{"formula": "Ba5FeMo4O20", "sg": "I41/a", "xc": "r²SCAN+U", "incompressibility [GPa]": 64}
{"formula": "Pd₄GaAs", "sg": "Pnma, orthorhombic", "xc": "r²SCAN", "plasma frequency [eV]": 3.50, "root mean square (RMS) electron velocity on the Fermi surface [×10⁵ m/s]": 5.94, "electrical resistivity times electron MFP [×10⁻¹⁶ Ω m²]": 25.2, "ωp,min [eV]": 3.21, "maximum plasma energy ħω_p [eV]": 3.80, "resistivity–mean free path product along the best axis [×10⁻¹⁶ Ω m²]": 21.4}
{"formula": "Y₃ScO₆", "sg": "R3̄, rhombohedral", "xc": "LDA", "V/N [Å^3/atom]": 13.5}
{"formula": "Ta4WGeB2", "sg": "I4/mcm", "xc": "r²SCAN", "real part of the relative permittivity at 633 nm": 4.8, "imaginary permittivity ε″ at 633 nm": 22}
{"formula": "BaMoAgP₃", "sg": "P1̄, triclinic", "xc": "r²SCAN", "mass density [g/cm³]": 5.79, "energy relative to competing phases [meV/atom]": 187, "atomization energy per atom [eV/atom]": 4.00, "electronic DOS g(EF) [per eV per atom]": 0.27}
{"formula": "K₂GeTe₄", "sg": "P2₁/c, monoclinic", "xc": "r²SCAN+rVV10", "Vzz(Ge) [×10²¹ V/m²]": -6.35, "germanium electric field gradient (EFG) asymmetry parameter": 0.64, "magnitude of the Ge quadrupole coupling constant [MHz]": 30.1, "Ge NQR frequency ν_NQR (highest line) [MHz]": 4.85}
{"formula": "La3InCrS7", "sg": "P1", "xc": "r²SCAN", "electron effective mass for density of states calculations [m₀]": 6.1, "Nc at 300 K [cm^-3]": 3.7e+20, "energy separation to the next conduction band of the same spin [eV]": 0.42, "energy of the opposite-spin conduction band minimum above the CBM [eV]": 0.01, "hole eff. mass [m₀]": 8.0, "density-of-states mass md* for holes [m₀]": 4.1}
{"formula": "MgIrZn₂", "sg": "I4/mmm, tetragonal", "xc": "r²SCAN", "remark": "without LO-TO splitting", "highest optical phonon frequency at Γ [cm-1]": 304}
{"formula": "NaLi₅Br₂I₄", "sg": "Cmmm, orthorhombic", "xc": "AM05", "mean high-frequency relative permittivity": 3.743, "static refractive index n(0) averaged over directions": 1.935}
{"formula": "ZrTa₃C₄", "sg": "Pm3̄m, cubic", "xc": "r²SCAN", "incompressibility [GPa]": 311}
{"formula": "Sc₆Sb₃As₂Te", "sg": "C2/m, monoclinic", "xc": "r²SCAN", "5p-projected electron count per Te site in the occupied bands": 4.6, "occupied Te 5p band center relative to the Fermi level [eV]": -4.24}
{"formula": "BaSn", "sg": "Cmcm, orthorhombic", "xc": "HSE06 + SOC", "conductivity-to-relaxation-time ratio (undoped, c direction, 300 K) [×10¹⁸ per Ω m s]": 100, "conductivity-to-relaxation-time ratio (undoped, c direction, 600 K) [×10¹⁸ per Ω m s]": 100, "conductivity-to-relaxation-time ratio (undoped, c direction, 900 K) [×10¹⁸ per Ω m s]": 110}
{"formula": "SrSiO3", "sg": "P-1", "case": "interstitial Sr", "xc": "HSE06", "remark": "further charges may be stable", "(2+/+) charge transition level above the VBM [eV]": 4.82, "(2+/+) charge transition level below the CBM [eV]": 1.37, "(+/0) charge transition level above the VBM [eV]": 5.72, "(+/0) charge transition level below the CBM [eV]": 0.47}
{"formula": "CaCdSn2P4", "sg": "I-4", "xc": "r²SCAN", "remark": "doubtful", "mean high-frequency relative permittivity": 9.006, "static refractive index n(0) averaged over directions": 3.001}
{"formula": "interface of LaScO₃ with KSb₀.₅Nb₀.₅O₃ grown on BiAl₀.₂₅Sc₀.₇₅O₃(001)", "xc": "a dielectric-dependent hybrid + SOC", "Ev(LaScO₃) - Ev(KNb₀.₅Sb₀.₅O₃) [eV]": 0.392, "calculated Eg(LaScO₃) [eV]": 6.208, "calculated Eg(KNb₀.₅Sb₀.₅O₃) [eV]": 4.606}
{"formula": "V₂Nb₃N₅", "sg": "P6̄m2, hexagonal", "xc": "mBEEF", "N(E) within ~0.2 eV of EF [states/eV per atom]": 0.138}
{"formula": "NbO₂I", "sg": "Pnma, orthorhombic", "xc": "HSE06+D3(BJ)", "calculated VBM–CBM gap [eV]": 1.71}
{"formula": "ordered Ba₀.₅Sr₀.₅TiN₂", "sg": "P4mm, tetragonal", "case": "holes in the valence band", "xc": "r²SCAN + SOC", "remark": "The undoped crystal's own electrons and holes change the coefficient by 10 μV/K or more up to 10¹⁸ per cm³ at 900 K, and the second set's often at heavier doping and lower temperature too. Those values hang on the gap, and on giving electrons and holes the same relaxation time. r2SCAN usually makes a gap too narrow. HSE06 gives these bands a gap of 1.83 eV", "S at carrier concentration 1e+18 cm⁻³ and T = 600 K [μV K⁻¹]": 768, "S at carrier concentration 1e+19 cm⁻³ and T = 600 K [μV K⁻¹]": 570, "S at carrier concentration 1e+20 cm⁻³ and T = 600 K [μV K⁻¹]": 373, "S at carrier concentration 1e+21 cm⁻³ and T = 600 K [μV K⁻¹]": 184}
{"formula": "NdGa₃(BO₃)₄", "sg": "R32, rhombohedral", "case": "vacant Ga site (Va_Ga), at the defect's most favorable μ limit", "xc": "r²SCAN with HSE06 band edges", "defect formation energy ΔHD,q (q = +2, EF = EV) [eV]": 3.40, "defect formation energy ΔHD,q (q = +1, EF = EV) [eV]": 4.94, "defect formation energy ΔHD,q (q = -2, EF = EV) [eV]": 9.62, "defect formation energy ΔHD,q (q = -3, EF = EV) [eV]": 12.19}
{"formula": "LaCo₄Ga", "sg": "P6/mmm, hexagonal", "xc": "r²SCAN", "Vzz(Ga) [×10²¹ V/m²]": -5.29, "gallium electric field gradient (EFG) asymmetry parameter": 0.89, "magnitude of the Ga quadrupole coupling constant [MHz]": 21.9, "Ga NQR frequency ν_NQR (highest line) [MHz]": 12.3}
{"formula": "ZrTiFeAl₃", "sg": "R3m, rhombohedral", "xc": "r²SCAN", "remark": "doubtful", "lowest q = 0 optical phonon frequency ν_opt (minus sign if imaginary) [cm-1]": 135.2}
{"formula": "BeSnAs₂", "sg": "Pna2₁, orthorhombic", "xc": "r²SCAN", "V/N [Å^3/atom]": 22.2}
{"formula": "ordered In₀.₅Ga₀.₅", "sg": "Fd3̄m, cubic", "xc": "TPSS", "remark": "doubtful", "avg. Fermi velocity vF [10⁵ m/s]": 9.475}
{"formula": "V6CrAl", "sg": "Pm-3", "xc": "r²SCAN", "mean-field critical temperature [K]": 841, "paramagnetic Curie temperature θp [K]": 841, "bandwidth of the spin-wave dispersion [meV]": 376}
{"formula": "VP₂O₇", "sg": "I2₁2₁2₁, orthorhombic", "xc": "r²SCAN", "V/N [Å^3/atom]": 12.8, "measured": "VP2O7 (P21): volume 12.38 Å³/atom (diffraction)"}
{"formula": "anhydrite (CaSO₄)", "sg": "Cmcm, orthorhombic", "case": "substitutional C on the O site (C_O), site (0, 0.2, 0.58), multiplicity 8, Wyckoff letter f", "xc": "DD-RSH-CAM", "(2+/+) charge transition level above the VBM [eV]": 3.61, "(2+/+) charge transition level below the CBM [eV]": 7.22, "(+/0) charge transition level above the VBM [eV]": 4.86, "(+/0) charge transition level below the CBM [eV]": 5.97, "(0/-) charge transition level above the VBM [eV]": 6.58, "(0/-) charge transition level below the CBM [eV]": 4.25}
{"formula": "Cs₃Cr₂I₉", "sg": "R3̄c, rhombohedral", "xc": "r²SCAN+U+rVV10", "magnetic moment [Bohr magnetons per atom]": 0.00}
{"formula": "Ba₃MgN", "sg": "Pm3̄m, cubic", "xc": "HSE06", "calculated VBM–CBM gap [eV]": 0.00}
{"formula": "La₃CuSiS₇", "sg": "P6₃, hexagonal", "case": "vacant Cu site (Va_Cu)", "xc": "r²SCAN with HSE06 band edges", "remark": "further charges may be stable", "(0/-) charge transition level above the VBM [eV]": 0.42, "(0/-) charge transition level below the CBM [eV]": 2.25}
{"formula": "K₄PbSi₂Se₆", "sg": "C2, monoclinic", "xc": "r²SCAN+rVV10", "nearest-neighbour bond length d(Si–Se) [Å]": 2.29, "nearest-neighbour bond length d(Pb–Se) [Å]": 3.12, "nearest-neighbour bond length d(K–Se) [Å]": 3.17}
{"formula": "C₁₁H₁₃N₃O₃", "sg": "P2₁, monoclinic", "xc": "r²SCAN+rVV10", "energy above the convex hull [meV/atom]": 243, "atomization energy per atom [eV/atom]": 4.81, "mass density [g/cm³]": 1.45}
{"formula": "RbTlMoS₄", "sg": "Cmcm, orthorhombic", "xc": "r²SCAN+rVV10", "electron effective mass for density of states calculations [m₀]": 0.52, "Nc at 300 K [cm^-3]": 9.5e+18, "splitting between the lowest and second-lowest conduction bands [eV]": 0.43, "hole eff. mass [m₀]": 1.1, "density-of-states mass md* for holes [m₀]": 1.8, "effective density of states at the valence band edge at 300 K [cm^-3]": 6e+19}